Simulation summary

formula	space group	case	method	remark	top zone-centre optical mode [cm⁻¹]	measured
tetragonal Sr₃Ru₂O₇	-	-	r²SCAN	has imaginary modes; without LO-TO splitting	616	-
trigonal BaPtBiO₆	P312	-0.5% axial strain in the [112̄0] direction	GGA-PBEsol	without LO-TO splitting	630	-
monoclinic C₁₀H₁₀Br₄MnN₂	C2/c	-	r2SCAN+rVV10	without LO-TO splitting	3251	-
anticotunnite Li₂O	-	+1% axial strain in the [010] direction	r2SCAN+D4	without LO-TO splitting	687	unstrained Li2O (antifluorite, Fm-3m): highest zone-centre phonon = 520 cm⁻¹ (powder, Raman spectroscopy)
tetragonal LaPdAs	I4₁md	-	GGA-PBEsol	without LO-TO splitting	241	-
tetragonal Ta₂Co	I4/mcm	-	HSE	without LO-TO splitting	329	-
orthorhombic SrWON₂	Pca2₁	-	r²SCAN	without LO-TO splitting	1039	-
orthorhombic CaLaPtCu	Amm2	-	HSE	without LO-TO splitting	175	-
monoclinic FeNbTe₃	P2₁/m	-	r2SCAN+rVV10	without LO-TO splitting	271	-
tetragonal K₂TeO₄	I4̄2m	-	GGA-PBEsol	without LO-TO splitting	775	-
tetragonal Ta₂W₅	I4/mmm	-	r²SCAN	without LO-TO splitting	216	-
tetragonal ScRhAu₂	P4/mmm	+1.5% axial strain in the [110] direction	r²SCAN	without LO-TO splitting	223	-
monoclinic BiFeO₃	C2/c	-	r2SCAN+U	without LO-TO splitting	646	BiFeO3 (rhombohedral R3c): highest zone-centre phonon = 525 cm⁻¹ (bulk sample, E mode, Raman spectroscopy)
rhombohedral KYSe₂	R3m	-	GGA-PBEsol	without LO-TO splitting	216	-
triclinic Bi₄Cu₃V₂O₁₄	P1̄	-	r²SCAN	has imaginary modes; without LO-TO splitting	913	-
rhombohedral Ca₂AuO₂I	R3̄m	-	PET-MAD-S 1.6 (machine-learned potential)	without LO-TO splitting	605	-
hexagonal CsCdP	P6₃/mmc	-	vdW-DF3-opt1	without LO-TO splitting	266	-
trigonal Pd₂Ga₂Ge	P3̄m1	-	MACE-MPA-0 (machine-learned potential)	without LO-TO splitting	208	-
rhombohedral ordered Zn₀.₂₅Hg₀.₇₅S	R3m	-	Stillinger-Weber (force field)	without LO-TO splitting	443	-
tetragonal ZrTi₂AgN	P4/mmm	+2% axial strain in the [110] direction	GGA-PBEsol	without LO-TO splitting	618	-
monoclinic Bi₃O₄Cl	C2/c	-	r²SCAN	without LO-TO splitting	653	-
tetragonal In₂Al₂P₃As	P4̄m2	constrained to the In₂Ga₂P₃As lattice	PET-OMAD-S (machine-learned potential)	without LO-TO splitting	415	-
ZrSe2I2	C2/m	-1% biaxial strain in the (001) plane	r2SCAN+D3(BJ)	without LO-TO splitting	322	-
Na5Hf2F13	C2/m	-	r²SCAN	without LO-TO splitting	586	-
tetragonal AgInZnSiTe₄	I4̄	-	GGA-PBEsol	without LO-TO splitting	222	-
alluaudite-type NaMnFe₂(PO₄)₃	-	-	r2SCAN+U	without LO-TO splitting	1147	-
hexagonal ZrNbTiN₃	P6₃22	-	GGA-PBEsol	without LO-TO splitting	577	-
trigonal SnPtS₂Se₂	P3̄m1	+2% equibiaxial strain in (0001)	r2SCAN+D3(BJ)	without LO-TO splitting	328	-
tetragonal VAl₂W₃	P4/mmm	-	r²SCAN	without LO-TO splitting	351	-
orthorhombic InGa₂AlAs₄	Amm2	-2% axial strain in the [100] direction	HSE	without LO-TO splitting	361	-
orthorhombic Sn₂VReS₈	Imm2	-	r2SCAN+D3(BJ)	without LO-TO splitting	425	-
rhombohedral Cu₂TeF₆	R3̄	-	rVV10	without LO-TO splitting	393	-